Computed values

Q: What does HSE06 give for PbAu₂Ag in Cmc2₁ (-1.5% isotropic strain within the (100) plane)?
A: The density of states N(E) averaged over approximately E_F ± 0.2 eV is 0.274 states/eV per atom, the E(ε) − E(0) is 0.514 meV/atom and the mean in-plane stress (negative in compression) is -0.510 GPa.

Task: estimate the r2SCAN with HSE06 band edges result for Pm on Cu's site in MgCuP in Pnma (in the growth that favours it most) (remark: further charges may be stable).
Answer: defect formation enthalpy with the Fermi energy at midgap 5.04 eV

Task: estimate the PBEsol result for V4Cr in I4/m.
Answer: mean atomic volume 12.5 Å³/atom

In the lab, Ta2C (P-3m1) shows a volume of 13.77 Å³/atom (293 K, diffraction).
Task: estimate the PBEsol result for alpha-Ta₂C in P3̄m1.
Answer: mean atomic volume 13.6 Å³/atom

Task: estimate the BLYP result for LiGeNO in Pmmn.
Answer: heat of formation -0.97 eV atom⁻¹

Q: What does r2SCAN+rVV10 give for the F4̄3m BN(110)/P6₃/mmc Ti(0001) interface (remark: this method missed its lab check)?
A: The static relative permittivity of the film normal to the interface is 7.14.

Q: What does r2SCAN give for Y₈Ge₅P in I4̄?
A: The ε_2 at 0.5 eV excluding the intraband (Drude) term is 17, the ε_2 at 0.75 eV excluding the intraband (Drude) term is 16, the ε_2 at 1 eV excluding the intraband (Drude) term is 16, the ε_2 at 1.25 eV excluding the intraband (Drude) term is 25, the ε_2 at 1.5 eV excluding the intraband (Drude) term is 22 and the ε_2 at 2 eV excluding the intraband (Drude) term is 15.

Q: What does r2SCAN+rVV10 give for VTl₄Se₄ in I4̄2m?
A: The net spin moment is 0.11 Bohr magnetons per atom.

Q: What does r2SCAN+U give for Nb₂CuLaO₇Br in P4/mmm?
A: The net spin moment is 0.00 Bohr magnetons per atom.

Q: What does HSE06+D3(BJ) give for TaZrHfTiSe₈ in P2/m?
A: The mean atomic volume is 21.9 Å³/atom.

Task: estimate the r2SCAN result for the Cu₂MgCa₂(113̄) surface in C2/c.
Answer: surface energy γ 0.79 J/m²

Q: What does r2SCAN with HSE06 band edges give for a tin-on-zinc antisite defect (SnZn) in SnZnCu₂Se₄ in I4̄2m (growth conditions giving the lowest defect formation energy) (remark: further charges may be stable)?
A: The E_f(q = +2, E_F = E_VBM) is 0.24 eV and the E_f(q = +1, E_F = E_VBM) is 0.59 eV.

Task: estimate the the RPA on formation and cohesion (on r2SCAN's orbitals) result for shandite-type Pb₂Rh₃Se₂.
Answer: RPA atomization energy per atom 4.31 eV atom⁻¹ and RPA-calculated E_form -0.36 eV atom⁻¹

Task: estimate the r2SCAN result for Fe₃Zr₂Ge in P6₃/mmc.
Answer: crystal density 7.75 g/cm^3, decomposition energy (negative if stable) 40 meV/atom, E_coh per atom 5.27 eV atom⁻¹ and density of states at the Fermi energy 0.45 per eV per atom

Task: estimate the HSE06+D3 result for Mg₅TeSe₄ in R3m.
Answer: heat of formation -1.37 eV atom⁻¹

In the lab, RuO4 (C2/c) shows a formation enthalpy of -240 kJ/mol (monoclinic, 298 K).
Q: What does r2SCAN+rVV10 give for RuO4 in C2/c?
A: The heat of formation is -0.69 eV atom⁻¹.

Q: What does r2SCAN+rVV10 give for SnY₂S₄ in C2/m?
A: The energy offset between the first and second valence bands is 1.34 eV.

Q: What does r2SCAN give for Ca2Ni5Si4 in Fmmm?
A: The heat of formation is -0.57 eV atom⁻¹.

Q: What does r2SCAN+rVV10 give for LiSbO3 in R-3?
A: The heat of formation is -1.87 eV atom⁻¹.

Q: What does r2SCAN give for TlRb₃F₆ in I4/mmm?
A: The 2p orbital population per F atom (occupied states) is 5.7 and the occupied F 2p band centre relative to the VBM is -1.68 eV.

Task: estimate the PBEsol result for Mg3Y3AuCu2 in P31m.
Answer: density of states N(E) averaged over approximately E_F ± 0.4 eV 0.856 states/eV per atom

Task: estimate the r2SCAN result for RhMg₂H₆ in Fm3̄m.
Answer: mean atomic volume 7.9 Å³/atom

Task: estimate the r2SCAN result for the (310) surface of nickelskutterudite (NiAs3) in Im-3 (no spin).
Answer: electron work function 4.91 eV

Task: estimate the r2SCAN+rVV10 result for BaAg6Bi2 in P4/mmm.
Answer: ε_2 at 0.5 eV excluding the intraband (Drude) term 26, ε_2 at 0.75 eV excluding the intraband (Drude) term 28, ε_2 at 1 eV excluding the intraband (Drude) term 27, ε_2 at 1.25 eV excluding the intraband (Drude) term 22, ε_2 at 1.5 eV excluding the intraband (Drude) term 17 and ε_2 at 2 eV excluding the intraband (Drude) term 9.3

Q: What does r2SCAN give for L12 Rh₃Ti?
A: The Raman efficiency of the strongest peak is 0 ×10⁻⁹ per cm per sr and the spectrally integrated Raman efficiency (all bands) is 0 ×10⁻⁹ per cm per sr.

Q: What does r2SCAN give for La₃CaSi₈ in P4̄m2?
A: The optical dielectric constant (real part, 633 nm) is -3.6 and the ε″(633 nm) is 19.

Task: estimate the r2SCAN result for Ti₃HfGe₂C₆ in P3m1.
Answer: lowest zone-center optical phonon frequency (negative if imaginary) 44.51 cm^-1, direction-averaged lattice contribution to the thermal conductivity at room temperature 47.62 W m⁻¹ K⁻¹, 300 K lattice thermal conductivity (LTC) transverse to the c axis 66.48 W m⁻¹ K⁻¹ and κ_l,avg (300 K, no isotope scattering) 57.66 W m⁻¹ K⁻¹

Task: estimate the G0W0@r2SCAN (with r2SCAN's spin-orbit coupling added) result for AsTeSe2 in P1.
Answer: minimum vertical band gap from one-shot GW with spin-orbit coupling 1.76 eV and calculated energy of the minimum direct gap above E_g in G₀W₀ with SO coupling 0.29 eV

Task: estimate the r2SCAN result for PtTi₃N in I4/mcm.
Answer: CIELAB lightness L* 75, CIELAB a* (+ red, − green) 5, b* 1 and chroma C* 5

Task: estimate the r2SCAN result for the PbU(101) surface in I4₁/amd (terminated by Pb over U).
Answer: electron work function 3.89 eV

Q: What does r2SCAN give for SnGa₃In₂ in C2/c?
A: The 4p orbital population per Ga atom (occupied states) is 1.9, the occupied Ga 4p band center relative to the Fermi level is -3.88 eV, the 5s orbital population per Sn atom (occupied states) is 1.5, the occupied Sn 5s band center relative to the Fermi level is -6.46 eV, the 5p orbital population per Sn atom (occupied states) is 2.2 and the occupied Sn 5p band center relative to the Fermi level is -3.18 eV.

Q: What does r2SCAN give for Ni₂ScSi₂ in P4/nmm?
A: The R(450 nm) is 45 %, the R(550 nm) is 42 %, the R(633 nm) is 49 % and the R(650 nm) is 49 %.